DFT results

According to HSE06, antifluorite K2ReCl6 (Fm-3m) has a maximum magnetic moment on an individual atom of 1.88 μ_B, a magnetization of 0.00 T and an E(lowest non-FM order) − E(FM) of -8 meV per magnetic atom. In the lab, K2ReCl6 (Fm-3m) shows an ordered moment of 2.6 μB (for Re, 4.2 K).

According to r²SCAN, PdNiP (P-62m, #189) has a volume per atom of 12 A^3/atom.

At the r²SCAN level, CdNa2S2 (Iba2, #45) shows a mass density of 3.08 g/cm3, an energy relative to the most stable decomposition products of 36 meV per atom and an E_coh of 2.91 eV/atom.

At the LDA level, antiperovskite InSc3C (Pm-3m, #221) shows a bulk modulus K of 114 GPa.

At the LDA level, B1 calcium sulfide shows an electron band mass of 0.38 m₀.

At the r²SCAN level, IrS2 (Pnma) shows a net magnetization of 0.0 μB per atom.

According to r²SCAN, Sr2Sb2O2Se3 (C2/m, #12) has a mass density of 5.29 g/cm3, an energy relative to the most stable decomposition products of 6 meV per atom and an E_coh of 4.11 eV/atom.

According to r2SCAN+D4, ZrS2C2N2Cl2 (P-1, #2) (remark: without LO-TO splitting) has a highest Γ-point phonon frequency of 2097 cm-1.

At the r2SCAN, of the electrons alone, at long wavelengths level, Zn2NaCl5 (P21, #4) shows a n_max − n_min of 0.026 and an optical index n of 1.646.

At the r2SCAN+rVV10 level, GdIBrCl (P-1, #2) shows an exfoliation energy (E_exf) of 9.6 meV Å⁻².

At the PBEsol level, Co3Lu2Si5 (P4/mnc, #128) (remark: the magnetic order is undecided) shows a net magnetization of 0.0 μB per atom.

At the PBEsol level, HfO2: monoclinic HfO2 with 2 Al added, and 2 Hf and 1 O removed, structure f18804 shows an energy referenced to the starting point of -0.66 eV.

According to Stillinger-Weber (force field), hexagonal zinc sulfide (+1.5% equibiaxial strain in (0001)) has a frequency of the lowest Γ-point optical mode (negative values denote imaginary frequencies) of 87.26 cm-1.

According to PBE, CuLiS (F-43m, #216) has a bulk modulus K of 67 GPa.

At the HSE06 level, lanthanum vanadate (P3121, #152) shows a theoretical energy gap of 5.0 eV. Experiment gives LaVO4 (monoclinic monazite, P21/c) a band gap of 3.5 eV (powder).

At the PW91 level, Ir2B3C (Pmn21) (remark: doubtful: it includes the strain energy of another functional's geometry) shows an enthalpy of formation of 0.1 eV/atom.

At the PBEsol level, Mg3Sb2 (P-3m1) (+1% uniaxial strain along [11-20]) shows a frequency of the lowest Γ-point optical mode (negative values denote imaginary frequencies) of 73.71 cm-1.

According to PBE+D3(BJ), AlB2N3 (I-4m2, #119) (remark: doubtful) has an orientationally averaged effective hole mass (harmonic average) of 0.800 m₀.

At the r2SCAN+D4 level, Zr2Se (P63/mmc, #194) shows a hyperbolic bandwidth of 0.00 eV, a C*_ab of 6, a lightness L* of 75, a red–green coordinate a* of -2, a CIE b* of 6 and a minimum plasma frequency over polarization directions of 1.56 eV.

At the Boltzmann equation in r2SCAN level, elpasolite ScLiK2F6 (temperature: 300) shows a directionally averaged lattice contribution to the thermal conductivity at 300 K (DFT, r2SCAN) of 1.9 W/m-K.

According to r²SCAN, ZnCo2V (Fm-3m, #225) has a net magnetization of 0.0 μB per atom.

At the r²SCAN level, Th2CN (R-3m) shows a modulus of elasticity in shear of 89 GPa and a modulus of elasticity of 227 GPa.

According to r²SCAN, YPSe (P4/nmm, #129) has a net magnetization of 0.0 μB per atom.

According to HSE06@PBE, Zn2SrN2 (P-3m1, #164) has a theoretical minimum direct energy gap of 1.784 eV. Experiment gives it a band gap of 1.6 eV (powder).